DFT results

We ran DFT-HSE06 on tungsten incorporated on the antimony sublattice (W_Sb) in trigonal LaPdSbO₆ in P312, trigonal and found that its transition level above valence band (+1/0) is 2.37 eV, its transition level below conduction band (+1/0) is 1.18 eV, its transition level above valence band (0/-1) is 2.98 eV and its transition level below conduction band (0/-1) is 0.57 eV.

We ran DD-RSH-CAM on antimony incorporated on the germanium sublattice (Sb_Ge) in cubic Bi₄Ge₃O₁₂ in I-43d, cubic and found that its transition level above valence band (+1/-1) is 3.60 eV and its transition level below conduction band (+1/-1) is 2.49 eV.

When monoclinic ordered Ba₀.₅Sr₁.₅Pd in C2/m, monoclinic is calculated with r²SCAN+rVV10, the exfoliation energy is 48.9 meV/Å², the exfoliation energy is 238 meV/atom, the layer states at Fermi level is 0.72 per eV per atom, the layer work function is 2.83 eV and the layer thickness between outermost nuclei is 4.98 Å.

When HfTiCoRh in F-43m is calculated with r²SCAN + SOC, the orbital moments (spins along a, Hf) is 0.003 μB, the orbital moments (spins along a, Ti) is 0.019 μB, the orbital moments (spins along a, Co) is 0.053 μB and the orbital moments (spins along a, Rh) is 0.018 μB.

When hexagonal BaSn₅ in P6/mmm, hexagonal is calculated with DFT-r2SCAN, the longitudinal speed of sound is 2.95 km/s, the transverse speed of sound is 1.46 km/s and the Debye temperature is 151 K. Measurements on it find a Debye temperature of 182.5 K (hexagonal, AlB2-derived variant, single crystal, calorimetric, relaxation heat capacity).

When monoclinic Li₂Sn(OH)₆·2H₂O in P2₁/c, monoclinic is calculated with r²SCAN+rVV10, the rms displacement at 298 K (Li, a) is 0.116 Å, the rms displacement at 298 K (Li, b) is 0.128 Å, the rms displacement at 298 K (Li, c) is 0.116 Å, the rms displacement at 298 K (Sn, a) is 0.081 Å, the rms displacement at 298 K (Sn, b) is 0.092 Å and the rms displacement at 298 K (Sn, c) is 0.087 Å.

We ran DFT-r2SCAN on tetragonal MgCo₄Al₈ in I4/mmm, tetragonal and found that its colour CIELAB (L*) is 72, its colour CIELAB (a*) is 6, its colour CIELAB (b*) is -3 and its colour CIELAB (C*) is 7.

We ran PET-OMat-S (machine-learned potential) on tetragonal BaCuInSi₂ in I-4m2, tetragonal and found that its formation energy is -0.19 eV per atom.

When orthorhombic RbCo₂O₄ in Pmmn, orthorhombic is calculated with r²SCAN+U, the formation energy is -1.32 eV per atom.

We ran DFT-r2SCAN on monoclinic Ge₂P₂S₆ in P2₁/c, monoclinic (at 300 K) and found that its median speed (heat carriers along the worst direction) is 1.5 km/s and its median lifetime (heat carriers along the worst direction) is 15 ps.

We ran DFT-HSE06 on cubic BaRaCaSeO₆ in F-43m, cubic and found that its theoretical smallest direct gap is 4.067 eV.

We ran Boltzmann equation in r²SCAN, with Pb's mass set to 23 on triclinic Na₄PbO₄ in P-1, triclinic (temperature: 300, mass of: Pb, mass: 23.0) and found that its share of the lattice thermal conductivity that is tunnelling between modes at 300 K by the Boltzmann equation in r2SCAN, with one element's mass changed is 18.30 %, its share of the heat-carrying phonons' scattering that is by four-phonon collisions at 300 K by the Boltzmann equation in r2SCAN, with one element's mass changed is 12.5 %, its free path beyond which half of the heat is carried at 300 K by the Boltzmann equation in r2SCAN, with one element's mass changed is 14.8 nm, its lattice thermal conductivity along a at 300 K by the Boltzmann equation in r2SCAN, with one element's mass changed is 3.01 W/(m K), its lattice thermal conductivity along b at 300 K by the Boltzmann equation in r2SCAN, with one element's mass changed is 3.19 W/(m K) and its lattice thermal conductivity along c at 300 K by the Boltzmann equation in r2SCAN, with one element's mass changed is 3.01 W/(m K).

When orthorhombic Ti₆MoAl₅ in Cmmm, orthorhombic is calculated with DFT-r2SCAN, the electrons per atom (filled shells, Ti 3d) is 3.0, the band centre from the Fermi level (filled shells, Ti 3d) is -1.80 eV, the electrons per atom (filled shells, Mo 4d) is 5.4, the band centre from the Fermi level (filled shells, Mo 4d) is -2.09 eV, the electrons per atom (filled shells, Al 3p) is 2.4 and the band centre from the Fermi level (filled shells, Al 3p) is -3.08 eV.

We ran DFT-r2SCAN on orthorhombic SmPS in Pnma, orthorhombic (at 300 K) and found that its lattice thermal conductivity within one 100 nm grain (a) is 4.4 W/(m K), its lattice thermal conductivity within one 100 nm grain (b) is 5.8 W/(m K) and its lattice thermal conductivity within one 100 nm grain (c) is 1.9 W/(m K).

When tetragonal Y₃Pd₁₂Ga in P4/mmm, tetragonal is calculated with DFT-r2SCAN, the permittivity at 633 nm (ε1) is 12 and the permittivity at 633 nm (ε2) is 21.

We ran DFT-r2SCAN on tetragonal ScAu₂Zn in P4/mmm, tetragonal and found that its interband ε2 (0.5 eV) is 38, its interband ε2 (0.75 eV) is 44, its interband ε2 (1 eV) is 43, its interband ε2 (1.25 eV) is 28, its interband ε2 (1.5 eV) is 16 and its interband ε2 (2 eV) is 10.